First-principles data

ErHCl (R-3m, rhombohedral) / HSE06 / a-axis electrical conductivity per relaxation time σ/τ of the undoped material at 300 K 71 ×10¹⁸ per Ω m s / a-axis electrical conductivity per relaxation time σ/τ of the undoped material at 600 K 74 ×10¹⁸ per Ω m s / a-axis electrical conductivity per relaxation time σ/τ of the undoped material at 900 K 77 ×10¹⁸ per Ω m s / σcc/τ at zero doping and T = 300 K 3.4 ×10¹⁸ per Ω m s / σcc/τ at zero doping and T = 600 K 2.6 ×10¹⁸ per Ω m s / σcc/τ at zero doping and T = 900 K 2.1 ×10¹⁸ per Ω m s
Na2InCrS4 (P2/m, monoclinic) / r2SCAN / average volume per atom 19.5 Å³ per atom
CsPuO2(CO3) (P6_3/mmc, hexagonal) / r2SCAN / calculated direct band gap 2.18 eV / calculated Eg (with SOC) 1.74 eV
Zr4Co7Ga6 (Im-3m, cubic) / r2SCAN / principal component of the electric field gradient at the zirconium site 10.6 ×10²¹ V/m² / η of the EFG at Zr 0.15 / Zr quadrupolar coupling constant CQ (absolute value) 45.1 MHz / highest NQR transition frequency for Zr 13.5 MHz / principal component of the electric field gradient at the gallium site 3.60 ×10²¹ V/m² / η of the EFG at Ga 0.04
Rb3TlI4 (I4/mmm, tetragonal) / r2SCAN+rVV10 / DOS effective mass md* of the conduction band 0.99 m_0 / Nc at 300 K 2.5e+19 cm⁻³ / energy separation between the two lowest conduction bands 0.00 eV / effective mass (holes) 0.77 m_0 / effective hole mass for density of states calculations 1.7 m_0 / valence-band effective DOS at 300 K 5.7e+19 cm⁻³
Zr3GeO (Cmcm, orthorhombic) / r2SCAN / heat of formation -1.62 eV/atom
BaSr2Cd4 (Immm) / r2SCAN / resistivity–mean free path product along the worst axis 25.2 ×10⁻¹⁶ Ω m²
CsSmGeSe4 (P2_12_12_1, orthorhombic) / r2SCAN+rVV10 (remark: 4f levels left out) / energy above the ground-state hull 0.0 meV atom⁻¹ / density 5.15 g/cm^3; vs lab value: density 5.134 g/cm³ (orthorhombic, calculated from X-ray cell)
InAlMoO6 (P4_2nm, tetragonal), at a temperature of 300 K / r2SCAN / cubic-to-harmonic force ratio in percent at classical thermal displacements 13 / percent of heat-carrying phonon scattering due to four-phonon processes 4 / percentage contribution of tunneling to thermal conductivity 8
HfRuGe (P-62m, hexagonal) / r2SCAN / free-carrier plasma frequency 4.00 eV / rms Fermi velocity ⟨v_F²⟩^(1/2) 5.38 ×10⁵ m/s / figure of merit ρ0λ 17.3 ×10⁻¹⁶ Ω m² / ωp,min 1.89 eV / maximum Drude plasma frequency 6.39 eV / ρλ product along the best axis 7.18 ×10⁻¹⁶ Ω m²
Tl4Ce3YS8 (R-3m, rhombohedral), at a temperature of 300 K / r2SCAN+rVV10 / κph 1.4 W/m·K / κL (isotopically pure) 1.4 W/m·K / lattice thermal conductivity including grain-boundary scattering (100 nm grains) 1.1 W/m·K / lattice contribution to the thermal diffusivity 0.99 mm²/s / constant-volume heat capacity 1.44 MJ/(m³ K) / heat-capacity-weighted phonon–phonon linewidth in per cent of frequency 3.2
NbRuAl (P-6m2, hexagonal) / WC / density of states within about 0.2 eV of the Fermi energy 0.895 states/eV per atom / Fermi-surface average of vF 3.825 10⁵ m/s
CsBi2F7 (Cmmm, orthorhombic) / r2SCAN (remark: doubtful) / conduction-band effective mass 0.63 m_0
Mn2TaSe6 (C2/m, monoclinic) / r2SCAN+rVV10 / Ta quadrupolar coupling constant CQ (absolute value) 1081 MHz / highest NQR transition frequency for Ta 226 MHz
La2PdCu3Zn4 (P-4m2, tetragonal) / PBEsol / density of states within about 0.4 eV of the Fermi energy 0.662 states/eV per atom
La2I5 (P2_1/m, monoclinic) / r2SCAN+rVV10 / largest sphere-integrated spin magnetic moment 0.20 Bohr magnetons
W2Mn3Au (P6_3/mmc, hexagonal) / r2SCAN / calculated energy band gap 0.00 eV
Mn3S4 (Fd-3m, cubic) / r2SCAN / calculated width of the forbidden gap in the insulating spin sub-band 1.39 eV
Tl3Bi2PuSe6 (C2/m, monoclinic) / r2SCAN+rVV10 / energy above the ground-state hull 2 meV atom⁻¹ / crystal binding energy relative to isolated atoms 3.47 eV/atom / density 8.15 g/cm^3 / ΔEf with SOC -0.709 eV/atom
Cr(NH3)4(OH)Cl2·2H2O (P-1, triclinic) / r2SCAN+U+rVV10 / Bader partial charge averaged over N sites -1.22 e / Bader partial charge averaged over H sites 0.49 e / Bader partial charge averaged over Cr sites 1.83 e / Bader partial charge averaged over O sites -1.23 e / Bader partial charge averaged over Cl sites -0.76 e
RbLiNpCl6 (P-31c, trigonal) / r2SCAN+rVV10 / phonon cutoff frequency 328 1/cm / average phonon frequency 144 1/cm / Debye temperature from the mean phonon frequency 275 K / maximum phonon gap width Δω_max 21 1/cm / zero-point energy correction 26.7 meV atom⁻¹ / specific heat capacity at constant volume cV (T = 298 K) 0.392 J/g·K
Bi24WSb7Te48 (Cm, monoclinic) / r2SCAN+rVV10 (remark: the magnetic order is undecided) / maximum magnetic moment on an individual atom 1.77 Bohr magnetons / magnetization 0.01 T / energetic preference for ferromagnetism over the lowest-lying alternative ordering 0.0 meV per magnetic atom
La2YSnN (P4/mmm, tetragonal) / r2SCAN+rVV10 / 5d orbital population per La atom (occupied states) 2.0 / centre of gravity of the occupied La 5d states with respect to the Fermi energy -2.23 eV / 4f orbital population per La atom (occupied states) 0.2 / centre of gravity of the occupied La 4f states with respect to the Fermi energy -2.12 eV / 4d orbital population per Y atom (occupied states) 1.7 / centre of gravity of the occupied Y 4d states with respect to the Fermi energy -2.10 eV
C-type AlP3O9 / r2SCAN / energy above the ground-state hull 0.0 meV atom⁻¹ / crystal binding energy relative to isolated atoms 5.57 eV/atom / density 2.94 g/cm^3; vs lab value: density 2.9 g/cm³ (monoclinic, single crystal, direct density measurement)
WSe2 (P-6m2, hexagonal), at a temperature of 300 K / r2SCAN+rVV10 / κL,a 57 W/m·K / κL along b 57 W/m·K / κL along c 1.4 W/m·K; vs lab value: WSe2 (P63/mmc): thermal conductivity 2.45 W/(m K) (along c, 295 K, time-domain thermoreflectance); WSe2 (phase not stated): thermal conductivity 40 W/(m K) (in the basal plane, 298 K, two-dimensional sample)
Ru2AlSi2 (P4/mmm, tetragonal), (001) facet / r2SCAN / surface formation energy 2.19 J m-2
Cs2ZnV3F12 (R-3m, rhombohedral) / HSE06 / calculated spin-resolved band gap (one channel) 8.43 eV
Ga4BAs3Sb2 (Cm, monoclinic) / HSE06 / calculated max. energy gap near EF 0.946 eV / calculated E_gap (HOMO-LUMO) 0.946 eV
CsRbTe (P4_2/mmc, tetragonal) / HSE06 / calculated minimum vertical band gap 2.554 eV
Cs6ZnS4 (P6_3mc, hexagonal) / r2SCAN+rVV10 / 5p orbital population per Cs atom (occupied states) 5.9 / band center ε_5p − E_VBM of occupied Cs states -8.41 eV / 3d orbital population per Zn atom (occupied states) 10 / band center ε_3d − E_VBM of occupied Zn states -5.36 eV / 3p orbital population per S atom (occupied states) 5.4 / band center ε_3p − E_VBM of occupied S states -0.73 eV
Sc2S (P-3m1), +2.4% uniaxial strain along [1-100] / PBEsol / density of states within about 0.2 eV of the Fermi energy 0.973 states/eV per atom / Fermi-surface average of vF 2.207 10⁵ m/s / energy relative to the unstrained structure 3.951 meV atom⁻¹ / uniaxial stress σ (positive in tension) 2.419 GPa
Hf6NiGa2 (P-62m, hexagonal) / PBEsol + spin-orbit coupling / superconducting Tc (mu* = 0.10) 4.3 K / superconducting Tc (mu* = 0.16) 2.5 K